Computed values

BEEF-vdW run on La2AgAl7 in P-4m2, v(Al)^× (site 3 of 5), supercell size: 40 atoms finished: density of electronic states g(E) within roughly 0.4 eV on either side of the Fermi level = 0.362 states/eV per atom
DFT (r2SCAN) run on W3Cu2SiC (111) surface in Fd-3m finished: surface energy = 2.80 J/m^2
DFT (r2SCAN) run on LiReO3 in R3c finished: modulus of rigidity = 92 GPa
r2SCAN+rVV10 run on BaAg2GeSe2S2 in C2 finished: hole effective mass at 2 degrees from the crystallographic c direction = 0.35 m0, hole eff. mass (b direction) = 0.38 m0, hole effective mass mh* at 2° from the (100) normal = 0.68 m0
DFT-LDA run on CrIr3 in R-3m finished: density of electronic states g(E) within roughly 0.4 eV on either side of the Fermi level = 0.835 states/eV per atom, spin polarisation of the electronic states near the Fermi level = 30.07 %, largest atomic spin magnetic moment = 1.375 μB
DFT (r2SCAN) run on Ta8Al in I4/mmm finished: stiffness coefficient c11 = 204 GPa, stiffness coefficient c12 = 205 GPa, stiffness coefficient c13 = 165 GPa, stiffness coefficient c33 = 239 GPa, stiffness coefficient c44 = 83.2 GPa, stiffness coefficient c66 = 54.1 GPa
DFT (r2SCAN) run on cuprite dicopper oxide, N(O)-v(Cu) associate finished: acceptor level (0/1−) above Ev = 0.12 eV
DFT (r2SCAN) run on Mg6Rh5Bi in Immm finished: N_4d(EF) of Rh in states/(eV·Rh atom) = 0.42, N_6s(EF) of Bi in states/(eV·Bi atom) = 0.042, N_6p(EF) of Bi in states/(eV·Bi atom) = 0.49
r2SCAN+rVV10 run on C9H3BrOS2 in P-1 finished: shortest C–H distance = 1.08 Å, shortest C–O distance = 1.22 Å, distance between nearest carbon atoms = 1.36 Å, shortest C–S distance = 1.71 Å, shortest C–Br distance = 1.88 Å
HISS run on Hf4Mn2Fe3Co3 in P-1 finished: magnetic moment = 1.22 μB per atom
DFT (r2SCAN) run on La3Ni2Ga3 in P-62m finished: average Bader charge of La = 1.25 e, average Bader charge of Ni = -0.89 e, average Bader charge of Ga = -0.66 e
DFT (r2SCAN) run on stannic oxide in C2/m, temperature: 300 finished: c-axis lattice thermal conductivity at 300 K from the Boltzmann transport equation with r2SCAN = 19.02 W/(m·K); vs measured: SnO2 (P42/mnm): thermal conductivity 98 W/(m K) (along c, 300 K)